[HSE06] copper nickel oxide CuNi9O10 in P-1: electronic contribution to the dielectric constant = 5.23, RI = 2.29, birefringence Δn = 0.066, sub-bandgap reflectance = 0.153, electronic part of the polarisability (αel) = 25.6 Å³ per formula unit
[r2SCAN+U] anhydrous chrome alum in P-3, temp. 300 K: 90% quantile of the κL-weighted phonon frequency distribution for a 100 nm grain size = 366 cm^-1
[HLE17] cadmium lanthanum lead oxide CdLa2PbO6 in R3: effective mass of electrons = 0.76 m_e
[r2SCAN+rVV10] AuAlS2 in C2/c: EFG tensor eigenvalue Vzz for Al = -1.49 ×10²¹ V/m², Al-site field-gradient asymmetry parameter = 0.48, Al NQCC (absolute value) = 5.30 MHz, highest ν_NQR(Al) = 1.53 MHz, EFG tensor eigenvalue Vzz for S = 5.64 ×10²¹ V/m², S-site field-gradient asymmetry parameter = 0.96
[HSE06] Cu2MgSiSe1.5S2.5 in Pmn2_1, disordered solid solution: conduction band edge near k = (0, 0, 0.39) relative to the VBM = 2.95 eV
[Boltzmann equation in PET-OMat, on a structure that the potential relaxed and DFT didn't] Gd2O2Te in I4/mmm, temperature: 300: κC/(κP + κC) at room temperature (phonon BTE, ML potential) = 1.43 %, relative weight of the four-phonon channel in the scattering of phonons that carry heat, from MLIP-based Boltzmann transport at room temperature = 11.5 %, phonon mean free path at 50% cumulative lattice thermal conductivity at room temperature (BTE, machine-learning potential) = 20.1 nm, κph(300 K) along a from Boltzmann transport with a machine-learned force field = 11.62 W/m·K, MLIP-based phonon thermal conductivity in the b direction at room temperature from Boltzmann transport theory = 11.62 W/m·K, κph ∥ c (300 K, BTE, ML potential) = 3.80 W/m·K
[r²SCAN] strontium calcium telluride Sr2CaTe3 in P-3m1: directional harmonic mean hole mass ⟨1/mh*⟩⁻¹ = 0.371 m_e, modulus of rigidity (Hill average) = 23.47 GPa, VRH Young's modulus = 58.00 GPa, C11 = 65.74 GPa, C12 = 18.83 GPa
[r2SCAN+rVV10] Ba3YMnS6 in R-3c, (01-12) surface, ending in half a plane of Ba over S: γ_avg = 0.90 J m-2, average isotropic surface stress (positive = tensile) = 0.4 N/m
[r²SCAN] scandium nickel sulfide Sc2NiS in Cmcm: optical dielectric constant (real part, 633 nm) = -2.4, imaginary permittivity ε″ at 633 nm = 12
[r2SCAN+rVV10] magnesium mercury telluride MgHg4Te5 in I-4m2: C11 = 64.6 GPa, C12 = 25.3 GPa, C13 = 37.0 GPa, C33 = 51.1 GPa, C44 = 19.3 GPa, C66 = 7.5 GPa
[r2SCAN+rVV10] C21H15ClO in Cc: effective mass of electrons = 7.40 m_e
[PBEsol] Zr3Zn4Si2 in P-62m: ΔEf = -0.53 eV per atom
[r²SCAN] Sr2MgB2O6 in R-3m (remark: has imaginary modes): electronic contribution to the dielectric constant = 3.05, RI = 1.75, birefringence Δn = 0.097, sub-bandgap reflectance = 0.074, electronic part of the polarisability (αel) = 12.0 Å³ per formula unit, wavenumber of the highest-lying longitudinal polar phonon = 1384 cm^-1
[r²SCAN] dinickel silicide in Pnma, uniaxial strain ∥ [010]: +2%: longest Si bond length in the first coordination shell = 2.646 Å, ⟨ε⊥⟩ = -0.722 %
[PBEsol] intermetallic TiRuCuSn in I-4m2: ρ0λ averaged over transport directions = 13.20 10⁻¹⁶ Ω m², ρ0λ within the basal plane = 11.90 10⁻¹⁶ Ω m², ρλ along the c-axis = 16.87 10⁻¹⁶ Ω m², Voigt-Reuss-Hill Poisson ratio ν_VRH = 0.416, polycrystalline longitudinal sound velocity = 4.894 km/s, transverse acoustic velocity vT in polycrystalline form = 1.857 km/s
[r²SCAN] cesium neptunium fluoride Cs5Np2F12 in C2/m: calculated full band gap of the gapped spin channel = 6.39 eV
[r²SCAN] intermetallic MnCu5Zn6 in Immm: n(Mn 3d) per atom summed over filled states = 5.8, DOS-weighted average of E − EF over occupied Mn 3d states = -3.21 eV, n(Cu 3d) per atom summed over filled states = 9.8, DOS-weighted average of E − EF over occupied Cu 3d states = -3.45 eV, n(Zn 3d) per atom summed over filled states = 10, DOS-weighted average of E − EF over occupied Zn 3d states = -7.80 eV
[r²SCAN] B2 YMg in Pm-3m: ΔEf = -0.11 eV per atom [observed: formation enthalpy -25.2 kJ/mol, or -0.1306 eV/atom (powder)]
[r²SCAN] yttrium manganese indium sulfide Y3MnInS7 in P6_3: largest sphere-integrated spin magnetic moment = 4.21 Bohr magnetons, splitting between spin-up and spin-down bands averaged over the top 1 eV of filled states = 0.012 eV, average spin splitting in the lowest 1 eV of unoccupied states = 0.021 eV, energy change from the most favourable altermagnetic order to the most favourable competing order = 0.0 meV per magnetic atom
[r2SCAN+rVV10] C7H9N2O4P in P-1: EFG tensor eigenvalue Vzz for P = -3.43 ×10²¹ V/m², P-site field-gradient asymmetry parameter = 0.70
[LDA+SOC] W2B3 in Cmcm, on the lattice of Cr2B3: density of states within about 0.2 eV of the Fermi energy = 0.307 states/eV per atom
[r2SCAN+rVV10] niobium vanadium sulfide NbVS4 in Cmm2: hull distance = 43 meV/atom, E_coh = 5.13 eV per atom, volumetric mass density = 3.96 g/cc
[PBEsol] Li8Ba2BiSb3 in Pm: average distance between Bi and its 7 nearest neighbours = 2.910 Å, average distance between Sb and its 7 nearest neighbours = 2.878 Å
[HSE06] Zn2Pt3O8 in C2/m: calculated bandgap = 2.79 eV
[r²SCAN] Li2GeTeO6 in R3: shortest Ge–O bond length = 1.88 Å, shortest Te–O bond length = 1.92 Å, shortest Li–O bond length = 2.01 Å
[r2SCAN+rVV10 with HSE06 band edges] SnSe (100) (Pnma) on an Al2O3 (0001) (R-3c) substrate: valence band offset (SnSe relative to Al2O3) = 3.56 eV, conduction band offset (SnSe relative to Al2O3) = -3.65 eV
[r2SCAN with HSE06 band edges] CZSiS in Pc, Al_Zn (remark: further charges may be stable): transition level ε(+/−) measured from the VBM = 2.44 eV, transition level ε(+/−) measured down from the CBM = 0.61 eV
[r²SCAN] LiRb2AsO4 in Cmc2_1 (remark: signs depend on the cell's orientation): electronic contribution to the electro-optic coefficient r51 = -0.66 pm/V, electronic contribution to the electro-optic coefficient r13 = -0.67 pm/V, electronic contribution to the electro-optic coefficient r33 = 0.53 pm/V, electronic contribution to the electro-optic coefficient r42 = 0.21 pm/V, electronic contribution to the electro-optic coefficient r23 = 0.21 pm/V
[r2SCAN+rVV10] strontium tin selenide SrSn4Se5 in Immm: calculated minimum direct band gap = 0.35 eV, calculated Eg (with SOC) = 0.21 eV
[r²SCAN] KV3O6(SeO3)2 in P63: hull distance = 0.0 meV/atom, E_coh = 4.94 eV per atom, volumetric mass density = 3.57 g/cc
[PBEsol+SOC] Ce2O2Te in I4/mmm: total magnetic moment per atom = 0.38 μB per atom
[r2SCAN+rVV10] amorphous B0.51Si0.49OxNy (N/(N+O) = 0.3) (remark: a learned potential made the glass): harmonic cV at 100 K = 0.252 J g⁻¹ K⁻¹, harmonic cV at 150 K = 0.406 J g⁻¹ K⁻¹, harmonic cV at 200 K = 0.546 J g⁻¹ K⁻¹, harmonic cV at 250 K = 0.671 J g⁻¹ K⁻¹, harmonic cV at room temperature = 0.780 J g⁻¹ K⁻¹, harmonic cV at 400 K = 0.955 J g⁻¹ K⁻¹